First-principles data

formula  space group  experiment  theory  result
TaMoN2  #187  -  r²SCAN  frequency of the lowest Γ-point optical mode (negative values denote imaginary frequencies) 156.3 1/cm
SLAO  #107  SrLaAlO4 (alloy, I4/mmm): refractive index = 1.996 (along c, ellipsometry at 488 nm); SrLaAlO4 (tetragonal, I4/mmm): electronic permittivity = 4.2 (along c, infrared reflectance)  PBEsol  frequency of the lowest Γ-point optical mode (negative values denote imaginary frequencies) 119.8 1/cm; one-third of the trace of the high-frequency dielectric tensor 4.356; mean long-wavelength refractive index 2.087; birefringence n∥ − n⊥ relative to the optic axis 0.023
magnesium phosphide  #224  -  PBE  frequency of the lowest Γ-point optical mode (negative values denote imaginary frequencies) -26.68 1/cm
TaWC  P3m1  -  PBEsol  frequency of the lowest Γ-point optical mode (negative values denote imaginary frequencies) 145.1 1/cm; phonon-limited basal-plane resistivity at 300 K 11.74 micro-ohm cm; phonon-limited electrical resistivity ρc at 300 K 9.012 micro-ohm cm; total EPC strength λ 0.326; electronic MFP λe (T = 300 K) 10.70 nm